Simulation summary

C3GeSi3Sn in No. 8 (+0.5% biaxial strain in the (010) plane) was studied in r2SCAN, where its calculated band gap equals 0.23 eV. Al2In2N7Sc3 in No. 166 was studied in HSE06, where its calculated band gap equals 1.75 eV. B5Bi3O12 in No. 62 was studied in G0W0 with spin-orbit coupling, where its calculated band gap equals 5.14 eV. Within HSE06, Al3Ca2Rh in No. 166 is found to have a calculated band gap of 0.00 eV. ordered MgS0.25Se0.75 in No. 221 was studied in DSH, where its calculated band gap equals 3.09 eV. Zr3CoNi2Al3 in P-62m was studied in HSE06, where its calculated band gap equals 0.00 eV. C4H12F4O2Se2Sn2 in No. 2 was studied in B1WC, where its calculated band gap equals 4.78 eV. Within r2SCAN+rVV10, AsO4SbZn in No. 55 is found to have a calculated band gap of 3.33 eV. Within r2SCAN+rVV10, ClOSr in No. 12 (on the lattice of CaOCl) is found to have a calculated band gap of 3.56 eV. ZnS in P63mc was studied in r2SCAN, where its calculated band gap equals 2.73 eV. Measurements on ZnS (β (cubic)) find a band gap of 3.6 eV (direct). Within HSE06, F3NbO in No. 136 is found to have a calculated band gap of 4.89 eV. GdKS2 in No. 166 was studied in revPBE0 (remark: doubtful: the k-points may have missed a band edge, or a crossing of bands), where its calculated band gap equals 3.83 eV. As measured, GdKS2 (R-3m) has a band gap of 3.76 eV (doped, band edge in photoluminescence excitation). YB2C in Pmma (on the lattice of UB2C) was studied in HISS, where its calculated band gap equals 0.00 eV. CuNi8PdSn2 in No. 156 was studied in HISS, where its calculated band gap equals 0.00 eV. Within HSE06, Mg7Hg7ZnMoSe8S8 in Pm is found to have a calculated band gap of 0.00 eV. CdI2-type GeI2 was studied in OFR2, where its calculated band gap equals 2.01 eV. In experiments on GeI2 (P-3m1), the band gap is 2.59 eV (optical measurement). LaOS in No. 64 (-3.6% biaxial strain in the (010) plane) was studied in PBE0@PBE, where its calculated band gap equals 3.47 eV. In the lab, unstrained LaOS (Cmce) shows a band gap of 2.56 eV (powder, diffuse reflectance). TiOsAl2 in F-43m was studied in PBEsol+DMFT, where its calculated band gap equals 0.30 eV. As2Ba4Se in No. 227 was studied in r2SCAN+rVV10, where its calculated band gap equals 1.21 eV. Within HSE06, a statistically disordered mixed crystal of VCrWO6 in No. 136 is found to have a calculated band gap of 2.21 eV. Within HSE06, MgPtO3 in P6322 is found to have a calculated band gap of 3.57 eV. Ca2SnO4 in Pbam was studied in HSE06, where its calculated band gap equals 4.50 eV. Measurements on it find a band gap of 5.05 eV. Ru3W(100) in No. 139 (7.6 Å film) was studied in HSE06, where its calculated band gap equals 0.00 eV. Within HSE06+D3(BJ), S3Se2TeTi3 in No. 146 (at 1.5 GPa) is found to have a calculated band gap of 0.00 eV. SrCaRu2Ge2 in P4mm was studied in TPSS, where its calculated band gap equals 0.00 eV. Within r2SCAN+rVV10, BFS in No. 4 (no spin) is found to have a calculated band gap of 3.49 eV. The (010) surface of Y6PdCu5 in Cmmm (14.6 Å film) was studied in HSE06, where its calculated band gap equals 0.00 eV. Within r2SCAN+rVV10, C6H8CoO4 in No. 13 is found to have a calculated band gap of 2.52 eV. NiO3Pd in No. 148 was studied in r2SCAN, where its calculated band gap equals 1.27 eV. AsHgLiO4 in No. 82 was studied in HSE06, where its calculated band gap equals 3.35 eV. Within HSE06, Mg2O4Si in No. 164 (+1.5% biaxial strain in the (0001) plane) is found to have a calculated band gap of 6.52 eV. Measurements on unstrained Mg2O4Si (forsterite, Pnma) find a band gap of 7.8 eV. Within GW (G0W0 from r2SCAN), GaAl2Sb3 in I-4m2 is found to have a calculated band gap of 1.51 eV.